Simulation summary

r2SCAN gives B2 CoAl [Pm-3m] a density of states within about 0.2 eV of the Fermi level of 0.358 states/eV per atom, a mean Fermi velocity of 3.265 10⁵ m/s, a Drude plasma energy (mean over directions) of 3.826 eV and a resistivity times mean free path, ρλ (mean over directions) of 19.41 10⁻¹⁶ Ω m².
r2SCAN+rVV10 predicts that the rubidium telluride Rb2Te2 [Cmmm] has a density of 4.53 g/cm³, an energy above competing phases of 37 meV/atom and a cohesive energy of 2.66 eV/atom.
r2SCAN gives MnNi2Al3 intermetallic [P-3m1] a density of 5.55 g/cm³, an energy above competing phases of 59 meV/atom, a cohesive energy of 4.38 eV/atom and a states at Fermi level of 0.34 per eV per atom.
DD-r2SCANH with spin-orbit coupling gives scheelite SrWO4 [I4_1/a] a calculated band gap of 7.71 eV.
PBEsol predicts that antifluorite K2Te (remark: without LO-TO splitting) has a highest zone-center phonon of 111 cm-1.
GFN1-xTB (tight binding) predicts that the platinum sulfide PtS2 [P-3m1] (uniaxial ε_[1-100] = +3%, ε⊥ = 0) has an energy relative to the unstrained cell of -52.07 meV/atom and a uniaxial stress, positive in tension of 0.988 GPa.
optB86b-vdW predicts that BPN2F2 [Pc] has a density of 2.78 g/cm³.
r2SCAN+rVV10 gives SiS2-type BeBr2 a volume of 26.2 Å³/atom. Measurements on it find a volume of 26.77 Å³/atom (diffraction).
PBE gives the europium gold arsenide Eu2AuAs [Fm-3m] a largest atomic moment of 6.82 μB, a magnetisation of 1.58 T, a size of the spin polarisation at Fermi level of 83 % and a lead of parallel spins over the best other order of 22 meV per magnetic atom.
r2SCAN predicts that DyHgPb intermetallic [P-62m] (remark: 4f levels left out) has a calculated band gap of 0.00 eV.
PET-OMAD-S (machine-learned potential) predicts that CaBGeH [P3m1] has a volume of 12.9 Å³/atom.
r2SCAN+rVV10 gives the (100) surface of ytterbium platinum germanide YbPtGe [Pnma] a work function of 2.55 eV.
HSE06 gives Sr2BN2(N3) [C2/m] a static dielectric constant of 7.2.
r2SCANh predicts that the chromium molybdenum oxide CrMoO4 [I4_1md] has a band gap by r2SCANh of 1.26 eV and an excess of the least direct gap over the band gap by r2SCANh of 0.28 eV.
r2SCAN+U predicts that the lutetium actinium tungsten oxide LuAc2WO6 [P2_1/c] has a magnetic moment of 0.00 μB/atom.
r2SCAN+rVV10 gives TiV4B4P3 [P-6m2] a density of 5.11 g/cm³, an energy above competing phases of 9 meV/atom, a cohesive energy of 5.97 eV/atom and a states at Fermi level of 0.34 per eV per atom.